compound  symmetry  case  method  remark  result  experimental value
AgAu2Zn  P4/mmm  -  r²SCAN  -  formation energy per atom -0.16 eV atom⁻¹  -
Hf2RuTa2  I4/mmm  -  r²SCAN  -  bare plasma frequency ωpl 5.11 eV; r.m.s. Fermi speed 4.17 ×10⁵ m/s; ρ0λ product 8.41 ×10⁻¹⁶ Ω m²; ωp,min 2.72 eV; ωp,max 5.96 eV; resistivity scaling figure of merit ρλ for the best axis 6.33 ×10⁻¹⁶ Ω m²  -
defect chalcopyrite Ga2HgSe4  -  -  r2SCAN+rVV10  -  bandgap pressure coefficient αP 44.6 meV/GPa; theoretical volumetric deformation potential of the energy gap -1.84 eV; theoretical volume deformation potential of the minimum direct band gap -1.84 eV; bulk modulus B 41.4 GPa  bulk modulus 39 GPa (powder, high-pressure XRD to 13.2 GPa in methanol-ethanol)
rhombohedral KNbO3  R3m  -  r2SCAN with spin–orbit coupling  -  spin splitting of the valence band 0.00 meV; spin-orbit-induced spin splitting in the conduction band 0.00 meV; spin-splitting parameter α of the conduction band 0.08 eV Å  -
Al3ReSi2Zr3  P-62m  +1% strain applied along the [0001] axis  r²SCAN  -  D(E) averaged from about 0.2 eV below to about 0.2 eV above EF 0.507 states/eV per atom; strain energy 0.977 meV per atom; applied uniaxial stress (σ > 0 for tension) 1.897 GPa  -
C14 Cr2Ti  P6_3/mmc  (10-10)-plane biaxial strain: -0.75%  r²SCAN  -  lattice constant c 7.726 Å; density ρ 6.399 g/cm3; mean distance to the closest neighbouring atom 2.506 Å; min. Ti–1NN distance 2.760 Å; d_max from Ti to its first coordination shell 2.970 Å; perpendicular strain ε⊥ along the (10-10) normal 0.693 %  unstrained Cr2Ti (P63/mmc): a = 4.932, c = 8.005 Å (diffraction)
BrCaSeTl  R3m  -  LDA  -  lowest zone-center optical phonon frequency (negative if imaginary) 56.46 cm^-1; mean electronic dielectric constant ε∞ 5.752; directionally averaged long-wavelength refractive index 2.398  -
PdPt3Y4(100) surface  Pm  YPt termination above YPt, Y and Pt  r²SCAN  -  work function Φ 3.21 eV  -
Mg2InBi2  P21/m  -  r2SCAN+rVV10  -  Bader partial charge averaged over Mg sites 1.50 e; Bader partial charge averaged over In sites 0.10 e; Bader partial charge averaged over Bi sites -1.55 e  -
K3N3W  Cmcm  -  r²SCAN  -  E_hull 0.0 meV per atom; cohesive energy 4.14 eV atom⁻¹; density ρ 4.10 g/cm3; formation energy E_f calculated with spin–orbit coupling (SOC) -0.580 eV atom⁻¹  -
rhombohedral BaGeF6(10-10) grown on cubic C(100)  -  -  r2SCAN+rVV10  -  work per unit area to separate the interface into two free surfaces 0.29 J/m^2; minimum atom–atom distance between film and substrate 2.59 Å; dipole-induced potential shift at the interface 0.05 eV  -
FeGa12Tb4  Im-3m  -  r²SCAN  -  Bader partial charge averaged over Tb sites 1.40 e; Bader partial charge averaged over Fe sites -0.08 e; Bader partial charge averaged over Ga sites -0.46 e  -
hexagonal LaZn5(10-10) grown on monoclinic Al2O3(100)  -  -  r2SCAN+rVV10  this method failed a lab check: work of separation  work per unit area to separate the interface into two free surfaces 0.821 J/m^2  -
ordered Mg0.5Cd0.5S  C2/m  -  r²SCAN  -  theoretical Eg 2.51 eV  -
O9P2Se2  Cc  -  r²SCAN  -  bulk modulus K 62 GPa  -
CoMnSi  Cm  -  r²SCAN  not the ground state; doubtful  total magnetic moment per atom 0.33 μB/atom  -
Ag2PdAlF6  P-1  -  r²SCAN  -  DOS effective mass md* of the conduction band 0.97 m_0; effective density of states at the conduction band edge at 300 K 2.4e+19 per cm³; energy separation to the next conduction band of the same spin 0.40 eV; mh* 7.0 m_0; hole DOS effective mass 7.3 m_0; valence-band effective DOS at 300 K 5e+20 per cm³  -
AgI-IV  -  -  HSE06 with spin-orbit coupling  -  theoretical Eg 2.00 eV  AgI (phase not stated): band gap 2.8 eV (298 K)
Er3HoLi4S8  R-3m  -  r2SCAN shifted to the HSE06 gap  4f levels left out  threshold energy for direct absorption of 1 per micrometer 3.94 eV; theoretical absorption onset energy minus bandgap 1.03 eV; threshold energy for direct absorption of 10 per micrometer 4.00 eV; absorption coefficient at 589 nm from direct transitions 0.00 per μm; limiting efficiency of a 0.5-micrometre-thick solar cell based on the direct absorption spectrum 0.1 %  -
As2BaO8Sn  C2/m  -  r²SCAN  -  electron polaron coupling constant α 3.47; binding energy of the electron polaron 135 meV; electron polaron mass 1.0 m_0; Fröhlich electron-phonon coupling parameter for holes 8.26; averaged LO-phonon energy ELO 37 meV  -
Ba4O12PbZr3  Im-3m  -  vdW-DF-cx  doubtful  hole effective mass (harmonic mean over directions) 1.208 m_0  -
AgCa2F8Ga  Cmmm  -  r²SCAN  -  electron polaron coupling constant α 4.89; binding energy of the electron polaron 212 meV; electron polaron mass 2.3 m_0; Fröhlich electron-phonon coupling parameter for holes 14.3; averaged LO-phonon energy ELO 40 meV  -
Cs2Pt3S6U  Fmmm  -  HSE  -  theoretical Eg 2.13 eV  -
CaGa4Ir4La  P4/mmm  -  r²SCAN  -  bulk modulus K 123 GPa  -
AlO3V  R3c  transition: Curie  HSE06 fit to orders, Monte Carlo  -  TC (HSE06, energy mapping) 44 K  -
Ba2EuTaO6  R-3  -  r²SCAN  -  first moment of the normalized barium partial phonon density of states 94 cm^-1; first moment of the normalized europium partial phonon density of states 150 cm^-1; first moment of the normalized tantalum partial phonon density of states 176 cm^-1; first moment of the normalized oxygen partial phonon density of states 355 cm^-1  -
S8Si2SrY2  Cc  -  HSE  -  theoretical Eg 3.84 eV  -
AlBN2  R3m  (0001)-plane biaxial strain: +1%  GGA-PBEsol  -  lowest zone-center optical phonon frequency (negative if imaginary) 300.8 cm^-1; mean κ_lat (T = 300 K) 19.08 W/m-K; κL (⊥ c, 300 K) 14.16 W/m-K; c-axis component of the lattice thermal conductivity tensor at 300 K 28.91 W/m-K; κl,avg (300 K, no isotope scattering) 19.24 W/m-K  -
AgNb2S4Sn  P-3m1  -  r²SCAN  -  occupation n_4d per Nb atom 4.2; occupied Nb 4d band centre relative to EF -3.13 eV; occupation n_3p per S atom 4.5; occupied S 3p band centre relative to EF -4.07 eV  -
Ga2Se4Sr  Cccm  -  HSE  -  electronic dielectric constant 5.66; optical refractive index 2.38; n_max − n_min 0.289; below-bandgap Fresnel reflectance 0.167; electronic polarizability 27.0 Å³ per formula unit  -
Cu3Hf4O12Sr  Im-3  -  r2SCAN+U  -  highest O NQR frequency 0.754 MHz  -
TiW  Amm2  -  PBEsol with spin–orbit coupling  -  (1/ρ)(dρ/dT) at 300 K 0.37 % per K; ρ(77 K) 4.8 μΩ-cm; 300 K resistivity of a 8 nm line along the most conductive of the three axes 32 μΩ-cm; current-weighted electron mean free path at 300 K 3.3 nm; Drude lifetime τD at T = 300 K 7.8 fs; carrier thermal conductivity at 300 K according to the Wiedemann–Franz law 20 W/m-K  -